First-principles data

| formula | symmetry | system | method | V/N [Å³/atom] | experimental value |
|---|---|---|---|---|---|
| InGa5AsSb5 | P3m1 | +1.2% uniaxial strain along [0001] | DFT-PBEsol | 29 | - |
| CsCuBr3 | C2221 | - | r2SCAN+rVV10 | 30 | volume = 30.98 Å³/atom (diffraction) |